La$_2$SeF$_2$Cl$_2$ (space group #166), +2.4% [1-100] uniaxial strain
functional: rVV10
energy relative to the unstrained cell: 3.539 meV/atom
uniaxial stress, positive in tension: 2.030 GPa

AgSCl$_5$ (space group #74)
functional: r2SCAN+rVV10
electrons per atom (filled shells, Ag 4d): 9.8
band centre from the valence band top (filled shells, Ag 4d): -2.21 eV
electrons per atom (filled shells, S 3p): 3.2
electrons per atom (filled shells, Cl 3p): 5.2
band centre from the valence band top (filled shells, Cl 3p): -3.04 eV

Nb$_3$Ir (space group #223)
functional: revPBE+D3
volume: 16.4 Å³/atom
observed: volume = 16.89 Å³/atom (diffraction)

Sc3Au2In (space group P-3m1)
functional: r2SCAN meta-GGA
resistivity times mean free path along worst axis: 29.5 ×10⁻¹⁶ Ω m²

(331)-oriented Sc$_2$CuZn surface (space group #225)
functional: r2SCAN+rVV10
surface energy: 1.69 J/m2

InGaZnO$_4$ (space group #160), +1.5% uniaxial deformation along [1-100], cell otherwise fixed
functional: r2SCAN meta-GGA
remark: without LO-TO splitting
top optical phonon: 637 cm-1

Hg$_3$PuS$_2$Cl$_6$ (space group #12)
functional: r2SCAN+rVV10
energy of formation: -1.17 eV/atom

ScHBr$_2$ (space group #194)
functional: r2SCAN meta-GGA
energy of formation: -1.51 eV/atom

SbAsSe$_3$ (space group #62)
functional: r2SCAN+rVV10
energy of formation: -0.20 eV/atom

PtCu$_2$Ga (space group #123)
functional: DFT-LDA
remark: doubtful: differences from other cells or methods may come from unequal k-meshes, smearings or other settings
lowest optical phonon at the zone centre (negative if imaginary): 120.1 cm⁻¹

Y3C5 (space group P4/mmm)
functional: r2SCAN meta-GGA
mean Bader charge (Y): 1.86 e
mean Bader charge (C): -1.12 e

HoRh$_3$Si$_2$ (space group #191)
functional: r2SCAN meta-GGA
shear modulus: 111 GPa
Young's modulus: 280 GPa
Poisson ratio: 0.26
density: 9.31 g/cm³
hydrostatic bulk modulus: 192 GPa
universal anisotropy index: 0.08